Föppl-structure Li2O2: calculated and measured properties

Density. Calculations give 2.42 g/cm³ with r²SCAN+rVV10, 2.39 g/cm³ with r²SCAN+U, 2.38 g/cm³ with PBE0, 2.45 g/cm³ with HSEsol, 2.41 g/cm³ with r²SCANh, 2.35 g/cm³ with optB86b-vdW, 2.39 g/cm³ with r2SCAN, 2.296 g/cm³ with PBE, 2.383 g/cm³ with PBEsol, 2.42 g/cm³ with r²SCAN+U+rVV10, 2.34 g/cm³ with rev-vdW-DF2 and 2.38 g/cm³ with HSE06. Measurements give 2.31 g/cm³.

Volume. Calculations give 7.992 Å³/atom with PBEsol, 8.256 Å³/atom with PET-OMat-S (machine-learned potential), 7.99 Å³/atom with PBE0, 8.008 Å³/atom with revPBE+D3, 7.96 Å³/atom with r2SCAN, 8.286 Å³/atom with BEEF-vdW, 8.078 Å³/atom with PBE+D3(BJ), 8.12 Å³/atom with the RPA on the volume (on PBEsol's orbitals), 8 Å³/atom with HSE06, 7.938 Å³/atom with MS1, 7.679 Å³/atom with PET-MAD-S 1.6+D3(BJ) (machine-learned potential), 7.87 Å³/atom with r²SCAN+rVV10, 8.294 Å³/atom with PBE and 7.96 Å³/atom with r²SCAN+U. Measurements give 8.37 Å³/atom (diffraction) and 8.47 Å³/atom (diffraction).

Lattice constant c. Calculations give 7.558 Å with PBEsol, 7.611 Å with HSE06, 7.58 Å with r2SCAN and 7.679 Å with PBE. Experiment gives 7.71 Å (hexagonal), 7.65 Å (experimental geometry quoted from Föppl), 7.726 Å (diffraction) and 7.724 Å (diffraction).

Entropy at 300 K. Calculations give 30.06 J/(K mol LiO) with PET-OMAD-S (machine-learned potential) and 30.08 J/(K mol LiO) with PBEsol. Measurements give 58.2 J/(mol K) for Li2O2 (standard entropy, hexagonal, 298 K) and 13.5 cal/(mol K) for Li2O2 (standard entropy, 298 K).

Lattice constant a. Calculations give 3.105 Å with r2SCAN, 3.119 Å with HSE06, 3.125 Å with PBEsol and 3.159 Å with PBE. In the lab it is 3.142 Å (experimental geometry quoted from Föppl), 3.183 Å (diffraction) and 3.164 Å (diffraction).

Highest zone-center phonon (calculated without LO-TO splitting). Calculations give 876 cm⁻¹ with r²SCANh, 815.1 cm⁻¹ with PET-OMAD-S (machine-learned potential), 841.9 cm⁻¹ with r²SCAN+D3(BJ)-ATM, 848.4 cm⁻¹ with LDA, 828.8 cm⁻¹ with PBEsol, 799 cm⁻¹ with PBE, 909 cm⁻¹ with PBE0, 908 cm⁻¹ with HSE06 and 835 cm⁻¹ with r2SCAN. Measurements give 790 cm⁻¹ (powder, Raman).

Bulk modulus. Calculations give 81 GPa with r2SCAN, 84 GPa with r²SCAN+U+rVV10, 84 GPa with r²SCAN+rVV10, 77.22 GPa with PET-OMAD-S (machine-learned potential), 80.32 GPa with MACE-MPA-0 (machine-learned potential), 84.59 GPa with PBEsol+D3(BJ), 72 GPa with PBE and 77.15 GPa with PBEsol. Measurements give 94.77 GPa (powder, synchrotron XRD in a diamond anvil cell to 57 GPa).